Computed values

wurtzite InP (P63mc), In on P's site
functional: r2SCAN+rVV10 with HSE06 band edges
zero phonon line (hole capture at charge -1): 0.88 eV
relaxation energy (hole capture at charge -1): 0.16 eV
mean phonon energy (hole capture at charge -1): 23 meV
lower bound on the Huang Rhys factor (hole capture at charge -1): 7.0
classical barrier to nonradiative capture (hole capture at charge -1): 0.81 eV
emission peak if radiative (hole capture at charge -1): 0.72 eV

petedunnite (CaZnSi2O6) (C2/c)
functional: r²SCAN
shear modulus: 62 GPa
Young's modulus: 158 GPa

monoclinic Ag2Mn2GeS6 (C2/m)
functional: r²SCAN
energy above hull: 61 meV/atom
cohesive energy: 3.60 eV/atom
density: 4.57 g/cm³

monoclinic C8H7Co2O6P (Cc)
functional: r2SCAN+rVV10
gap slope with pressure: -44.2 meV/GPa
calculated gap slope with log volume: 1.02 eV
calculated least direct gap slope with log volume: 0.63 eV
log moment slope with log volume: 0.01
hydrostatic bulk modulus: 23.0 GPa

orthorhombic KSr2NpCl8 (Pmmm)
functional: r2SCAN+rVV10
effective density of valence states at 300 K: 5.4e+20 per cm³
distance to the next valence band of its spin: 0.09 eV
distance to the valence top of the other spin: 1.55 eV

YCo5P3 (Pnma)
functional: r²SCAN
mean Bader charge (Y): 1.71 e
mean Bader charge (Co): 0.10 e
mean Bader charge (P): -0.73 e

Sr8Sb4OF2 (I4/mmm)
functional: r2SCAN+rVV10
electron density of states mass: 0.35 m_e
effective density of conduction states at 300 K: 5.2e+18 per cm³
distance to the next conduction band: 0.01 eV
hole mass: 0.50 m_e
hole density of states mass: 1.4 m_e
effective density of valence states at 300 K: 4.2e+19 per cm³

a-Ti0.7Zn0.3O1.24N0.31 gate dielectric on GaN
functional: dielectric-dependent PBE0
remark: a learned potential made the glass
calculated insulator gap: 3.587 eV

monoclinic ScGeTe3 (P21/m)
functional: r2SCAN+rVV10
unscreened plasma energy of free electrons: 2.10 eV
least unscreened plasma energy over polarisations: 1.43 eV
lowest plasmon: 16.59 eV
sunlight absorbed by an opaque piece: 57 %
daylight through a 10 nm film: 28 %
width of hyperbolic range: 0.00 eV

LaRhPd2Al4 (R-3m)
functional: r²SCAN
permittivity at 633 nm (ε1): -3.6
permittivity at 633 nm (ε2): 13

monoclinic MgSc3Ni8 (Cm), substitutional Pd on the Ni site (Pd_Ni) (site 1 of 4), 1 of 24 replaced
functional: HSE06
density of states within about 0.4 eV of the Fermi level: 0.498 states/eV per atom

monoclinic Mg2Sn2Bi (P21/m)
functional: r2SCAN+rVV10
volume: 26.2 Å³ per atom

rhombohedral perovskite lanthanum aluminate, substitutional N on the O site paired with substitutional N on the O site (N_O–N_O)
functional: r²SCAN
transition level above valence band (+4/+3): 0.34 eV
transition level above valence band (+3/+2): 0.94 eV
transition level above valence band (+2/+1): 1.55 eV
transition level above valence band (+1/0): 1.65 eV
transition level above valence band (0/-2): 1.77 eV

Egyptian blue (CaCuSi4O10), (001) facet, a half layer of Ca termination above CuO4, from the bulk band edges
functional: r²SCAN
surface ionization energy: 4.75 eV

tetragonal BaPdGe3 (I4mm)
functional: r²SCAN
superconducting gap: 0.12 meV
London penetration depth: 48 nm
coherence length: 960 nm
Sommerfeld coefficient with phonon enhancement: 5.8 mJ/(K² mol of formula units)
states of both spins at Fermi level: 0.34 per eV per atom
plasma energy: 5.0 eV

orthorhombic ordered Hg0.5Cd0.5P2 (F222)
functional: r2SCAN+rVV10
calculated band gap: 0.31 eV

tetragonal Ru2PdGa3 (P4/mmm)
functional: r²SCAN
unscreened plasma energy of free electrons: 5.29 eV
least unscreened plasma energy over polarisations: 3.76 eV
lowest plasmon: 19.48 eV
sunlight absorbed by an opaque piece: 45 %
daylight through a 10 nm film: 32 %
width of hyperbolic range: 0.00 eV

tetragonal Y2Ni3PtP4 (P-4m2)
functional: r²SCAN
electrons per atom (filled shells, Y 4d): 2.3
band centre from the Fermi level (filled shells, Y 4d): -3.76 eV
electrons per atom (filled shells, Ni 3d): 8.8
band centre from the Fermi level (filled shells, Ni 3d): -2.76 eV
electrons per atom (filled shells, Pt 5d): 8.7
band centre from the Fermi level (filled shells, Pt 5d): -4.54 eV

triclinic C11H12F6 (P-1)
functional: r2SCAN+rVV10 shifted to the HSE06 gap
refractive index at 589 nm (at 45° from a): 1.52
refractive index at 589 nm (at 33° from b): 1.61
refractive index at 589 nm (at 49° from a): 1.68

orthorhombic BaPd (010)/cubic ZnSe (100) stack
functional: r2SCAN+rVV10
shortest distance across: 2.49 Å
interface dipole: -3.27 eV

orthorhombic AgAu2Zn (Immm)
functional: r²SCAN
interband ε2 (3 eV): 7.0
interband ε2 (5 eV): 4.2

monoclinic Ti9Te16 (P2/m)
functional: r2SCAN+rVV10
magnetisation: 0.025 T
spin polarisation at Fermi level: 20 %

tetragonal KC2S2 (I4/mmm)
functional: optB88-vdW
transverse speed of sound in a polycrystal: 2.033 km/s
elastic Debye temperature: 235.1 K

tetragonal ordered Ni3Ge0.75Si0.25 (P4/mmm)
functional: r²SCAN
remark: metallic, and in good metals electrons carry most of the heat
bulk over shear modulus: 2.20
longitudinal sound speed: 6.25 km/s
transverse sound speed: 3.32 km/s
mean sound speed: 3.71 km/s
Debye temperature: 499 K
minimum lattice thermal conductivity: 1.5 W/(m K)

hexagonal Co3Si (P63/mmc), (10-10) in-plane biaxial strain of +2%
functional: PBEsol
density of states within about 0.2 eV of the Fermi level: 1.189 states/eV per atom
energy relative to the unstrained cell: 12.83 meV/atom
mean in-plane stress, positive in tension: 9.770 GPa

Ba2Cu2HfS5 (C2/m), at 300 K
functional: r²SCAN
lattice thermal conductivity (a): 1.5 W/(m K)
lattice thermal conductivity (b): 3.1 W/(m K)
lattice thermal conductivity (c): 1.3 W/(m K)

monoclinic Ag13Al5 (Pm)
functional: r²SCAN
mean Bader basin volume (Ag): 18.6 Å³
mean Bader basin volume (Al): 11.4 Å³

CsLiCeCl6 (P-31c)
functional: r2SCAN+rVV10 shifted to the HSE06 gap
onset of direct absorption at 1 per μm: 3.46 eV
calculated onset above band gap: 0.17 eV
onset of direct absorption at 10 per μm: 3.50 eV
direct absorption at 589 nm: 0.00 per μm
efficiency of an ideal solar cell 0.5 μm thick by direct absorption: 1.6 %

orthorhombic Fe2RhPd3 (Cmmm)
functional: r²SCAN
elastic constant (C11): 255 GPa
elastic constant (C12): 137 GPa
elastic constant (C13): 164 GPa
elastic constant (C22): 252 GPa
elastic constant (C23): 181 GPa
elastic constant (C33): 246 GPa

ScF3 (P6/mmm), (21-30) surface, ending in half a plane of ScF over F, from the bulk band edges
functional: HSE06
surface ionization energy: 11.74 eV

rhombohedral SrHf(BO3)2 (R-3), temperature: 600 K
functional: r²SCAN
median free path (heat carriers): 10 nm
median speed (heat carriers): 2.7 km/s
median lifetime (heat carriers): 3.1 ps

rhombohedral MgSn(BO3)2 (R-3)
functional: a hybrid's calculation of manganese's light (HSE06 ΔSCF on r2SCAN+U's structure, scaled to measurement)
energy of Mn²⁺'s emission: 1.958 eV